{"compound": "AsBaN", "space_group": "P-6m2, no. 187", "method": "r²SCAN+rVV10", "electric field gradient Vzz at As [×10²¹ V/m²]": 24.0, "quadrupole asymmetry parameter for arsenic": 0.00, "absolute value of the nuclear quadrupole coupling constant of arsenic [MHz]": 181, "highest pure quadrupole resonance frequency of arsenic [MHz]": 90.3, "electric field gradient Vzz at N [×10²¹ V/m²]": -7.41, "quadrupole asymmetry parameter for nitrogen": 0.00}
{"compound": "Yb₂MgRuO₆ (ytterbium magnesium ruthenium oxide)", "space_group": "R-3, no. 148", "method": "r²SCAN shifted to the HSE06 gap", "direct absorption onset at α = 10 μm⁻¹ [eV]": 1.89, "ideal solar conversion efficiency of a 0.5 micron thick PV cell without phonon-assisted absorption [%]": 23.8}
{"compound": "Hf₄TaN₄ (hafnium tantalum nitride)", "space_group": "I4/m, no. 87", "method": "HISS", "remark": "without LO-TO splitting", "top zone-centre optical mode [1/cm]": 593}
{"compound": "Rb₂AmTa₂O₇ (rubidium americium tantalum oxide)", "space_group": "I4/mmm, no. 139", "method": "DFT (r2SCAN)", "electric field gradient Vzz at Rb [×10²¹ V/m²]": 2.84, "quadrupole asymmetry parameter for rubidium": 0.00, "absolute value of the nuclear quadrupole coupling constant of rubidium [MHz]": 9.18, "highest pure quadrupole resonance frequency of rubidium [MHz]": 4.59, "electric field gradient Vzz at Ta [×10²¹ V/m²]": -20.2, "quadrupole asymmetry parameter for tantalum": 0.00}
{"compound": "BaCuSn₄ intermetallic", "space_group": "Cmcm, no. 63", "method": "DFT (r2SCAN)", "calculated electronic band gap Eg with SOC included [eV]": 0.00}
{"compound": "Bi₂ILaO₄", "space_group": "P4/mmm, no. 123", "method": "DFT (r2SCAN)", "me* (DOS) [mₑ]": 0.27, "effective density of states in the conduction band at room temperature [cm⁻³]": 3.6e+18, "energy offset of the second conduction band from the first [eV]": 1.61, "hole effective mass mh* [mₑ]": 0.88, "mdh* [mₑ]": 3.3, "effective valence band density of states (300 K) [cm⁻³]": 1.5e+20}
{"compound": "Ba₂Lu₂O₅ (barium lutetium oxide)", "space_group": "Ima2, no. 46", "method": "DFT (r2SCAN)", "specific heat at constant volume at 298 K [kJ/(kg K)]": 0.274}
{"compound": "CN₄Ta₅", "space_group": "R-3m, no. 166", "system": "under 1.5 GPa", "method": "hybrid DFT (HSE06)", "calculated E_gap [eV]": 0.00}
{"compound": "Nb₂O₁₃Se₄", "space_group": "Pc, no. 7", "system": "point defect V_O, at (0.59, 0.1, 0.33), Wyckoff 2a", "method": "r²SCAN with HSE06 band edges", "remark": "further charges may be stable", "ZPL energy for hole capture by the 0 charge state [eV]": 1.92, "reorganization energy for hole capture by the q = 0 defect [eV]": 0.99, "average vibrational quantum for hole capture by a center of charge 0 [meV]": 66, "classical energy barrier for hole capture by multiphonon emission at charge 0 [eV]": 0.21, "PL peak position for radiative hole capture by the 0 charge state [eV]": 0.92, "emission FWHM at room temperature for hole capture in charge state 0 [eV]": 0.65}
{"compound": "Ga8BiAs7", "space_group": "F-43m", "system": "neutral Ga vacancy, site 16e at 0.13 0.13 0.13, Ga-rich", "method": "DFT (r2SCAN)", "unrelaxed E_form [eV]": 3.00}
{"compound": "Sc3P2Se", "space_group": "P63/mmc", "method": "DFT (r2SCAN)", "imaginary part of the dielectric constant due to interband transitions at 0.5 eV": 0.07, "imaginary part of the dielectric constant due to interband transitions at 0.75 eV": 6.7, "imaginary part of the dielectric constant due to interband transitions at 1 eV": 24, "imaginary part of the dielectric constant due to interband transitions at 1.25 eV": 12, "imaginary part of the dielectric constant due to interband transitions at 1.5 eV": 8.0, "imaginary part of the dielectric constant due to interband transitions at 2 eV": 7.1}
{"compound": "tetragonal F₄LiY", "experiment": "shear modulus = 32 GPa, Young's modulus = 75 GPa (tetragonal, single crystal, 300 K), Poisson's ratio = 0.33 (laser rod material), C11 = 121 GPa (tetragonal, single crystal, 298 K), C12 = 60.9 GPa (single crystal), C13 = 52.6 GPa (ultrasonic)", "method": "DFT (r2SCAN)", "effective isotropic shear modulus μ [GPa]": 34.3, "polycrystalline elastic modulus E [GPa]": 91.3, "isotropic transverse contraction ratio": 0.332, "C11 [GPa]": 131, "C12 [GPa]": 60.5, "C13 [GPa]": 66.9}
{"compound": "SrZrTe₄ (strontium zirconium telluride)", "space_group": "Cmcm, no. 63", "method": "r²SCAN+rVV10", "N(EF) including spin-orbit coupling [per eV per atom]": 0.38}
{"compound": "Mg₄Pd₂Ag intermetallic", "space_group": "R-3m, no. 166", "method": "DFT (r2SCAN)", "volume [Å^3/atom]": 18.2}
{"compound": "Ge₂La₆S₁₄Zn", "space_group": "P3, no. 143", "system": "mobile electrons", "method": "HSE06 + spin-orbit coupling", "Seebeck coefficient at 900 K and a carrier concentration of 1e+18 cm⁻³ [μV K⁻¹]": -646, "Seebeck coefficient at 900 K and a carrier concentration of 1e+19 cm⁻³ [μV K⁻¹]": -448, "Seebeck coefficient at 900 K and a carrier concentration of 1e+20 cm⁻³ [μV K⁻¹]": -251}
{"compound": "Co₄Ni intermetallic", "space_group": "Immm, no. 71", "system": "(001) facet, 18.3-Å-thick slab", "method": "DFT (r2SCAN)", "DOS within ~0.2 eV of EF [states/eV per atom]": 0.888, "spin polarization near the Fermi level [%]": -71.33, "largest atomic spin magnetic moment [Bohr magnetons]": 1.978}
{"compound": "RbGdIn₂I₆ (rubidium gadolinium indium iodide)", "space_group": "R3, no. 146", "method": "MACE-MPA-0 (machine-learned potential)", "lowest zone-centre optic mode frequency (negative when imaginary) [1/cm]": 22.24}
{"compound": "Fr4Ca3Br10", "space_group": "I4/mmm", "method": "r²SCAN+rVV10", "me* (DOS) [mₑ]": 0.38, "effective density of states in the conduction band at room temperature [cm⁻³]": 5.9e+18, "energy offset of the second conduction band from the first [eV]": 0.38, "hole effective mass mh* [mₑ]": 4.2, "mdh* [mₑ]": 8.7, "effective valence band density of states (300 K) [cm⁻³]": 6.4e+20}
{"compound": "Ac₂CuO₄ (actinium copper oxide)", "space_group": "I4/mmm, no. 139", "method": "r²SCAN+U", "largest site-resolved magnetic moment [Bohr magnetons]": 0.54, "saturation magnetization [T]": 0.00, "ferromagnetic stabilization energy relative to the lowest competing magnetic order [meV per magnetic atom]": -140}
{"compound": "VF3·3H2O", "space_group": "R3m", "method": "r²SCAN+U+rVV10 shifted to the HSE06 gap", "direct absorption onset at α = 1 μm⁻¹ [eV]": 6.29, "calculated absorption onset energy minus bandgap [eV]": 2.36, "direct absorption onset at α = 10 μm⁻¹ [eV]": 6.40, "direct absorption coefficient at 589 nm [per μm]": 0.00, "ideal solar conversion efficiency of a 0.5 micron thick PV cell without phonon-assisted absorption [%]": 0.0}
{"compound": "AsNa₃S₄", "space_group": "P-42₁c, no. 114", "method": "DFT (r2SCAN)", "mh* (ab plane) [mₑ]": 1.6, "mh* (∥ c) [mₑ]": 1.3}
{"compound": "MoAl5", "space_group": "R-3c", "system": "Bi substituting for Mo, 1 in 8", "method": "DFT (PBEsol)", "substitutional energy [eV]": 4.75}
{"compound": "2H-AgAlO₂", "system": "point defect Cl_O", "method": "hybrid DFT (HSE06)", "remark": "further charges may be stable", "donor level (+/0) above Ev [eV]": 2.77, "donor ionization energy (+/0) [eV]": 0.07}
{"compound": "Ca₂CrF₈ (calcium chromium fluoride)", "space_group": "P-1, no. 2", "method": "r²SCAN+U", "average spin moment per Cr atom including induced moments [Bohr magnetons]": 2}
{"compound": "FePt4Zn", "space_group": "P4/mmm", "system": "-4.5% biaxial strain in the (001) plane, other dimensions held", "method": "hybrid DFT (HSE06)", "total magnetic moment per atom [Bohr magnetons per atom]": 0.64}
{"compound": "BeCu₃Se₂Te₂", "space_group": "C2, no. 5", "method": "hybrid DFT (HSE06)", "remark": "doubtful: it includes the strain energy of another functional's geometry", "ΔHf [eV per atom]": -0.21}
{"compound": "RbAuTe", "space_group": "Pmma", "system": "holes", "method": "HSE06 + spin-orbit coupling", "Seebeck coefficient at 600 K and a carrier concentration of 1e+18 cm⁻³ [μV K⁻¹]": 618, "Seebeck coefficient at 600 K and a carrier concentration of 1e+19 cm⁻³ [μV K⁻¹]": 420, "Seebeck coefficient at 600 K and a carrier concentration of 1e+20 cm⁻³ [μV K⁻¹]": 229, "Seebeck coefficient at 600 K and a carrier concentration of 1e+21 cm⁻³ [μV K⁻¹]": 57}
{"compound": "cristobalite-type AlO₄P", "space_group": "I-4, no. 82", "system": "(001) biaxial strain, ε = -3%", "experiment": "unstrained AlO4P (P3221): volume = 12.88 Å³/atom (298 K, diffraction)", "method": "B1WC", "volume [Å^3/atom]": 15.2}
{"compound": "Ti₂Nb₂Rh intermetallic", "space_group": "I4/mmm, no. 139", "method": "DFT (r2SCAN)", "imaginary part of the dielectric constant due to interband transitions at 3 eV": 17, "imaginary part of the dielectric constant due to interband transitions at 5 eV": 11}
{"compound": "VCoNiRh intermetallic", "space_group": "Pmmm, no. 47", "method": "DFT (r2SCAN)", "magnetic moment at the V site [Bohr magnetons]": -1.03, "magnetic moment at the Co site [Bohr magnetons]": 1.56, "magnetic moment at the Ni site [Bohr magnetons]": 0.31, "magnetic moment at the Rh site [Bohr magnetons]": 0.31}
{"compound": "NbTaCr intermetallic", "space_group": "Imma, no. 74", "method": "DFT (r2SCAN)", "theoretical density [g/cc]": 11.02, "average nearest-neighbor distance [Å]": 2.683, "a [Å]": 5.039, "b lattice parameter [Å]": 5.426, "unit-cell edge length c [Å]": 7.182, "Cr-site bond length averaged over the 6 nearest neighbours [Å]": 2.559}
{"compound": "BaSrVF₆ (barium strontium vanadium fluoride)", "space_group": "P-31c, no. 163", "method": "r²SCAN+U", "∂Eg/∂p [meV/GPa]": 1.9, "calculated V(dE_g/dV) [eV]": -0.09, "calculated direct band gap deformation potential ∂Eg,dir/∂ln V [eV]": -0.20, "slope of ln(magnetic moment) vs. ln(volume)": 0.01, "bulk modulus of elasticity [GPa]": 49.0}